Computed values

- LaSbTe (P4/nmm): r2SCAN+rVV10 density 6.92 g/cm3, formation energy with respect to competing phases 6 meV/atom, energy of cohesion 4.67 eV/atom, DOS at E$_{F}$ 0.23 per eV per atom
- BaBe(BF4)F3 (P21): r²SCAN density 3.72 g/cm3, formation energy with respect to competing phases 12 meV/atom, energy of cohesion 5.44 eV/atom
- C15 HfZn2 (Fd-3m): GGA-PBEsol density 10.86 g/cm3, average nearest-neighbour interatomic distance 2.704 angstrom, cell length a 7.232 angstrom, mean bond length between the Zn site and its 6 nearest neighbours 2.557 angstrom [observed: a = 7.32 Å (diffraction)]
- radium erbium oxide (Ra$_{3}$Er$_{4}$O$_{9}$) (R3, no. 146): r²SCAN density 9.11 g/cm3, formation energy with respect to competing phases -40 meV/atom